Computed values

spinel CdAl2O4 by r2SCAN => density ρ 5.21 g cm⁻³, E_hull (compound itself excluded from the hull) 28 meV per atom, cohesion energy 5.50 eV per atom
Ga2AlN3 (I-4m2), -1% biaxial strain in the (001) plane by HSE06 => theoretical direct gap Eg,dir 3.809 eV; vs experimental value: Ga2AlN3 (alloy, P63mc): band gap = 4.09 eV (film, photoluminescence peak)
NaInO2 (R-3m), -0.5% uniaxial strain along [0001] by mBJ (remark: doubtful) => direction-averaged hole mass mh (harmonic mean) 1.863 m_0
vacancy-ordered double perovskite Rb2SnBr6 by r2SCAN => volume per atom 34.6 A^3/atom
gallium aluminum arsenide (Ga5AlAs6) (#156), neutral vacant Ga site (VGa) (site 2 of 5), 36-site supercell by r2SCAN (remark: doubtful: the moment doesn't fit the electron count, so bands are partly filled on this k-mesh) => cell spin magnetic moment 1.667 Bohr magnetons, highest spin magnetic moment among all atomic sites 0.170 Bohr magnetons
Tc (Fm-3m) by PBE => theoretical band-gap energy 0.00 eV; vs experimental value: Tc (P63/mmc): band gap = 0 eV (a metal, no gap)
VZr2CN2 (#156) by PET-OMAD-S (machine-learned potential) => volume per atom 10.9 A^3/atom
calcium bismuth oxide (CaBi2O6) (#162) by PBE => theoretical Eg (direct) 1.23 eV
NaPd3SnSi (Imm2) by r2SCAN, from the optical spectrum => plasma frequency of the Drude term 2.85 eV
BaIn2 (P6/mmm) by r2SCAN => net magnetic moment μ 0.00 μ_B/atom
BaNF (#12) by r2SCAN => net magnetic moment μ 0.00 μ_B/atom
AlB2-type BeB2 by r2SCAN => density ρ 2.38 g cm⁻³, E_hull (compound itself excluded from the hull) 252 meV per atom, cohesion energy 5.25 eV per atom, density of states at the Fermi level 0.15 per eV per atom; vs experimental value: BeB2 (phase not stated): density = 2.42 g/cm³ (pycnometry)
ruthenium manganese antimonide (Ru2MnSb) (#123) by r2SCAN => E_form -0.14 eV per atom
TiAl intermetallic (#164) by PBE => volume per atom 16.9 A^3/atom
CsBF4 (I-42m) by r2SCAN+rVV10 => E_form -3.25 eV per atom; vs experimental value: CsBF4 (Pnma): formation enthalpy = -3.261 eV/atom (298 K)
AlZrCN (#160) by r2SCAN => volume per atom 11.0 A^3/atom